DFT results

CaYIO6 (space group P-31c) was studied in a hybrid's calculation of manganese's light (HSE06 ΔSCF on r2SCAN+U's structure, scaled to measurement), where its Mn²⁺ photoluminescence (PL) energy equals 2.331 eV. CaAg2MgF6 (space group P21/c) was studied in a hybrid's calculation of manganese's light (HSE06 ΔSCF on r2SCAN+U's structure, scaled to measurement), where its Mn²⁺ photoluminescence (PL) energy equals 2.21 eV. Ba2SrWO6 (space group C2/m) was studied in a hybrid's calculation of manganese's light (HSE06 ΔSCF on r2SCAN+U's structure, scaled to measurement), where its Mn²⁺ photoluminescence (PL) energy equals 2.057 eV. MgAl2Se2S2 (space group R-3m) was studied in a hybrid's calculation of manganese's light (HSE06 ΔSCF on r2SCAN+U's structure, scaled to measurement), where its Mn²⁺ photoluminescence (PL) energy equals 1.475 eV. Within a hybrid's calculation of manganese's light (HSE06 ΔSCF on r2SCAN+U's structure, scaled to measurement), Mg2ZnS3 (space group Cmc21) is found to have a Mn²⁺ photoluminescence (PL) energy of 2.212 eV. Within a hybrid's calculation of manganese's light (HSE06 ΔSCF on r2SCAN+U's structure, scaled to measurement), Ag6Mg3P4S16 (space group Pc) (ion: Mn2+) is found to have a Mn²⁺ photoluminescence (PL) energy of 1.78 eV. SrCaMgWO6 (space group Pc) was studied in a hybrid's calculation of manganese's light (HSE06 ΔSCF on r2SCAN+U's structure, scaled to measurement) (remark: relaxed in a mixed state, so perhaps too high), where its Mn²⁺ photoluminescence (PL) energy equals 1.466 eV.